DFT results

| formula | space group | case | observed | functional | remark | result |
|---|---|---|---|---|---|---|
| PbZrO3/LaInO3 on PbZrO3(001) | - | - | - | a dielectric-dependent hybrid + spin-orbit coupling | - | valence band offset of the first layer with respect to the second layer 0.663 eV; calculated bandgap of the first layer 3.495 eV; calculated bandgap of the second layer 4.772 eV |
| Ba3SrO3 (barium strontium oxide) | R3m, no. 160 | - | - | LAK | - | average volume per atom 31.3 Å³ per atom |
| B8 MgTe | - | - | MgTe (phase not stated): cohesive energy = 132 kcal/mol, or 2.86 eV per atom (four-coordinate structure); MgTe (wurtzite, P63mc): density = 3.85 g/cm³ | r²SCAN | - | mass density 4.79 g/cm3; E_compound − E_competing phases 58 meV per atom; cohesive energy of the solid 2.99 eV atom⁻¹ |
| yttrium carbodiimide | #167 | manganese substituting for yttrium, assuming phase equilibrium with the bulk decomposition products | - | r2SCAN with HSE06 band edges | - | formation energy (EF = Eg/2) 1.83 eV |
| intermetallic Nb2V3Pt | P63/mmc, no. 194 | - | - | r²SCAN | - | number of electrons in occupied 4d states per Nb atom 4.2; mean energy of the filled niobium 4d states measured from the Fermi level -2.02 eV; number of electrons in occupied 3d states per V atom 4.0; mean energy of the filled vanadium 3d states measured from the Fermi level -1.67 eV; number of electrons in occupied 5d states per Pt atom 8.7; mean energy of the filled platinum 5d states measured from the Fermi level -4.78 eV |
| Sr2ScSbO6 | C2/m, no. 12 | - | - | r²SCAN | - | calculated minimum direct energy gap 4.45 eV; calculated E_gap with SO coupling 4.45 eV |
| Al2SnI6 (aluminum tin iodide) | R3, no. 146 | - | - | rVV10 | - | bulk elastic modulus 13 GPa |
| C11H10O2 | P21, no. 4 | - | - | r2SCAN+rVV10 | - | convex hull distance ΔE_hull 188 meV per atom; cohesive energy of the solid 5.12 eV atom⁻¹; mass density 1.43 g/cm3 |
| AgPaCl6 (silver protactinium chloride) | C2/m, no. 12 | - | - | r2SCAN+rVV10 | - | occupied Cl 3p band center relative to the valence band maximum -2.64 eV |
| Ca6Cu3N5 | P42mc | - | - | r²SCAN | - | convex hull distance ΔE_hull 12 meV per atom; cohesive energy of the solid 4.19 eV atom⁻¹; mass density 3.60 g/cm3 |
| intermetallic V5Ru | P4/mmm, no. 123 | - | - | GGA-PBEsol | without LO-TO splitting | ω_max(Γ) 321 cm^-1 |
| La3SbN2 | Pmmn, no. 59 | - | - | r²SCAN | - | conduction-band density-of-states effective mass 0.29 mₑ; conduction band effective density of states Nc at room temperature 4e+18 cm⁻³; energy difference between the first and second conduction bands 0.19 eV; effective mass (holes) 0.31 mₑ; m*_DOS,h 0.47 mₑ; hole effective density of states (Nv) at room temperature 8.2e+18 cm⁻³ |
| Li2Nb4O11 (lithium niobium oxide) | C2/m, no. 12 | free carriers (electrons) | - | HSE06 + spin-orbit coupling | - | thermoelectric power (TEP) at 900 K with doping of 1e+18 per cubic centimetre -700 uV/K; thermoelectric power (TEP) at 900 K with doping of 1e+19 per cubic centimetre -502 uV/K; thermoelectric power (TEP) at 900 K with doping of 1e+20 per cubic centimetre -303 uV/K; thermoelectric power (TEP) at 900 K with doping of 1e+21 per cubic centimetre -104 uV/K |
| RbSn2Br5 | I4/mcm | - | a = 8.433, c = 14.735 Å (tetragonal, (NH4)Pb2Br5 type, 295 K, neutron powder diffraction) | LAK | - | a 8.716 Å; cell length c 14.619 Å |
| intermetallic La2Rh2Ga | Cmce, no. 64 | (110) slab, 10.1 Å thick layer | - | r2SCAN+SOC | - | density of states within about 0.2 eV of the Fermi energy 0.855 states/eV per atom |
| ZrTaN (zirconium tantalum nitride) | P4/nmm, no. 129 | - | - | r²SCAN | - | reflectivity for light of wavelength 450 nm 40 %; reflectivity for light of wavelength 550 nm 54 %; reflectivity for light of wavelength 633 nm 59 %; reflectivity for light of wavelength 650 nm 59 % |
| alpha-NaFeO2-type SrHfN2 | R-3m | - | - | r²SCAN | - | high-frequency dielectric constant 8.57; ionic part of the relative permittivity 99.6; refractive index 2.93; birefringence δ 0.152; below-bandgap Fresnel reflectance 0.241; αel 9.76 Å³ per formula unit |
| intermetallic BaZn3Sn3 | R-3m, no. 166 | - | - | r²SCAN | - | Re(ε) at 633 nm 5.1; imaginary permittivity ε″ at 633 nm 21 |
| Ba3Co2O6 (barium cobalt oxide) | I4/mmm, no. 139 | - | - | r²SCAN | - | net magnetization 0.00 μB/atom |
| Ca2Bi2O5 (calcium bismuth oxide) | P-1, no. 2 | free carriers (electrons) | - | HSE | - | thermoelectric power (TEP) at room temperature with doping of 1e+18 per cubic centimetre -634 uV/K; thermoelectric power (TEP) at room temperature with doping of 1e+19 per cubic centimetre -435 uV/K; thermoelectric power (TEP) at room temperature with doping of 1e+20 per cubic centimetre -238 uV/K; thermoelectric power (TEP) at room temperature with doping of 1e+21 per cubic centimetre -35 uV/K |
| Li2AuGe (lithium gold germanide) | F-43m, no. 216 | - | - | r²SCAN | - | interband contribution to ε2 at 3 eV 6.1; interband contribution to ε2 at 5 eV 12 |
| CsCrPuCl6 (cesium chromium plutonium chloride) | C2, no. 5 | - | - | r2SCAN+U | - | average volume per atom 35.3 Å³ per atom |
| AcZn2VN4 (actinium zinc vanadium nitride) | I-42m, no. 121 | +2% strain along the [001] axis, no transverse cell relaxation | - | GGA-PBEsol | - | softest optical mode frequency at q = 0 (negative if unstable) 128.8 cm^-1; ⟨ε∞⟩ 9.270; zero-frequency electronic refractive index (directional average) 3.045 |
| columbite MnNb2O6 | - | evaluated at temperature T = 600 K | - | r2SCAN+U | - | median mean free path of heat carriers 12 nm; median group velocity of heat-carrying phonons 3.0 km/s; median heat-carrier lifetime 3.7 ps |
| intermetallic TiMn3 | Cm, no. 8 | - | - | r²SCAN | - | mass density 6.25 g/cm3; cohesive energy of the solid 3.67 eV atom⁻¹; density of states at the Fermi level 0.60 per eV per atom |
| Nb15OsB16 (niobium osmium boride) | Cmm2, no. 35 | - | - | r²SCAN | - | modulus of rigidity (G) 197 GPa; Young's modulus 476 GPa |
| FeB-type TiSi | Pnma, no. 62 | +4.5% shear deformation between [001] and [010] | unstrained TiSi (Pnma): band gap = 0 eV (metallic, no gap) | HSE | - | calculated VBM–CBM gap 0.00 eV |
| MoFe3 | I4/mmm | - | - | SCAN+rVV10 | doubtful: it relaxed to a cell whose proportions differ from the given one's by over 8% | density of states within about 0.2 eV of the Fermi energy 0.802 states/eV per atom; average band velocity magnitude at EF 3.755 10⁵ m/s; spin polarisation of the electronic states near the Fermi level -27.12 %; largest single-site spin moment (m_max) 2.413 μB |
| Cu3SiSeS3 | Cm, no. 8 | - | - | r²SCAN | - | Re(ε) at 633 nm 4.1; imaginary permittivity ε″ at 633 nm 0.51 |
| A15 V3Si | - | - | - | r²SCAN | the magnetic order is undecided | net magnetization 0.18 μB/atom |
| Mg3[BPO4(OH)3]2·6H2O | P-1 | - | - | r2SCAN+rVV10 | - | stiffness coefficient c11 125 GPa; stiffness coefficient c12 25.7 GPa; stiffness coefficient c13 28.9 GPa; stiffness coefficient c22 121 GPa; stiffness coefficient c23 23.9 GPa; stiffness coefficient c33 117 GPa |
| intermetallic TaMo | Imma, no. 74 | - | - | r²SCAN | - | softest optical mode frequency at q = 0 (negative if unstable) 146.0 cm^-1; electron-phonon coupling constant λ 0.286; electronic MFP λe (T = 300 K) 14.15 nm |